First-principles data

Formula	Space group	Case	Functional	Remark	Result	experiment
B2 CoAl	Pm-3m	+0.75% uniaxial strain along [110]	EAM (force field)	-	energy relative to the unstrained cell 0.520 meV/atom; uniaxial stress, positive in tension 2.052 GPa	-
beryllium-doped GaP with a dopant concentration of 10^19.3 cm⁻³, annealed at 475 °C after growth at 1000 °C, an anion share of 0.35 and a hydrogen partial pressure of 10^−1 bar	-	-	r2SCAN	-	log10 of the holes per cm³ 19.30; supersaturation -0.486 eV	-
Li2CuP	P6_3/mmc, no. 194	-	PET-OMAD-S (machine-learned potential)	-	lowest optical phonon at the zone centre (negative if imaginary) -92.20 cm⁻¹	-
LiV3S6	P-1	double counting: fixed, kelvin: 600	PBEsol+DMFT at 600 K with a fixed double counting, paramagnetic	-	paramagnet's gap by DMFT 0.0 eV; mass enhancement by DMFT 1.8; electronic heat capacity coefficient γ by DMFT, per formula unit 47.2 mJ/(mol K²); paramagnet's largest lasting local moment along one axis by DMFT 0.8 μB; largest instantaneous local moment along one axis by DMFT 1.95 μB	-
NiPtMn2	I4/mmm, no. 139	-	PBE	not the ground state	density 10.85 g/cm³; mean distance to the nearest neighbour 2.638 Å; lattice constant a 4.075 Å; lattice constant c 6.702 Å; mean distance from Ni to its 8 nearest neighbours 2.638 Å; mean distance from Pt to its 8 nearest neighbours 2.638 Å	-
MgCu2-type BaPt2	-	-	PBEsol	-	Poisson's ratio (Hill average) 0.325; longitudinal speed of sound in a polycrystal 3.663 km/s; transverse speed of sound in a polycrystal 1.865 km/s; elastic Debye temperature 227.4 K	-
LaIr2Ge2	P4/nmm, no. 129	-	r2SCAN	-	volume 18.7 Å³/atom	-
NaLaNi2O4	Amm2	(010) surface, 7.3 Å film	PBE	-	spin polarisation near the Fermi level -25.02 %	-
BaB6	Pm-3m, no. 221	-	PBEsol	-	bulk modulus 152 GPa	-
LaCoN3	C2/m, no. 12	-	r2SCAN	-	calculated least direct gap 0.69 eV	-
La2Sb	I4/mmm	-	r2SCAN	-	volume 33.0 Å³/atom	volume = 32.32 Å³/atom (diffraction)
hcp Cd	-	at 2 GPa	PET-OMat-S (machine-learned potential)	-	lowest optical phonon at the zone centre (negative if imaginary) 48.06 cm⁻¹	-
Sc4N3S	R-3m, no. 166	-	PBEsol	-	resistivity at 300 K 17.1 μΩ cm	-
Co2Be3Si	I4/mmm, no. 139	-	r2SCAN	-	magnetic moment 0.10 μB/atom	-
CsSb3Te2	P-3m1, no. 164	-	r2SCAN+rVV10 with independent particles and HSE06's gap	-	electronic permittivity by independent particles 37.28; spread of the onset of absorption between polarisations 0.34 eV; limiting solar efficiency of a film 30 nm thick 14.7 %; absorption coefficient at 589 nm 107.27 per μm	-
SnS2	Pnnm, no. 58	-	r2SCAN+rVV10	-	volume 22.4 Å³/atom	-
CeNbO4	C2/c	-	r2SCAN	the magnetic order is undecided	magnetic moment 0.17 μB/atom	-
Cs2Li2ZrTe4	C2/m, no. 12	-	r2SCAN	-	magnetic moment 0.00 μB/atom	-
Cr2Be3Ga	R-3m	-	r2SCAN	-	density 5.11 g/cm³; energy above competing phases 108 meV/atom; cohesive energy 3.65 eV/atom; states at Fermi level 0.41 per eV per atom	-
Ti6Mn7H2	C2, no. 5	-	r2SCAN	-	energy above competing phases 41 meV/atom	-
1T-PtSe2	P-3m1, no. 164	-	HSE06	-	calculated band gap 0.17 eV	PtSe2 (1T, P-3m1): band gap = 0.62 eV (film, bilayer, scanning tunneling spectroscopy)
ordered W0.5Mo0.5S1.5Te0.5	P3m1, no. 156	-	r2SCAN+D3(BJ)	-	lattice constant a 3.250 Å; lattice constant c 12.81 Å	-
ScPb3Se4	Pm-3m	-	PET-OMAD-S (machine-learned potential)	doubtful: the cell and its end members may not have kept one structure	energy of mixing from ScSe and PbSe in the Fm-3m structure 121.2 meV/atom	-
ErRh2Si	Cmcm, no. 63	non-spin-polarized	PBE	-	density 9.47 g/cm³; states at Fermi level 0.42 per eV per atom	-
LuIrOSe2	P-3m1, no. 164	-	HSE06	-	calculated least direct gap 1.85 eV	-
CsBa2H2I3	P4mm, no. 99	-	r2SCAN	-	magnetic moment 0.00 μB/atom	-
Cu2BeF6	Pnma, no. 62	-	r2SCAN+rVV10	-	magnetic moment 0.00 μB/atom	-
IrCuAl	P3m1, no. 156	-	AM05	-	formation energy -0.20 eV/atom	-
K3SeS2	P31m	-	HSE06	-	calculated least direct gap 2.55 eV	-
HfSnS3	Pnma, no. 62	gap: G0W0, wavelength: 589, thickness: 500	r2SCAN with independent particles and G0W0's gap, where absorption reaches 1 per μm	0.47 eV above the gap	photon energy at which absorption reaches 1 per μm 2.69 eV	-
NaSr2GdTe4	R-3m, no. 166	-	r2SCAN	-	largest atomic moment 7.03 μB; magnetisation 0.00 T; lead of parallel spins over the best other order -2 meV per magnetic atom	-
FeCoNi2	I-4	-	r2SCAN	-	largest atomic moment 3.01 μB; magnetisation 1.63 T; size of the spin polarisation at Fermi level 62 %; lead of parallel spins over the best other order 110 meV per magnetic atom	-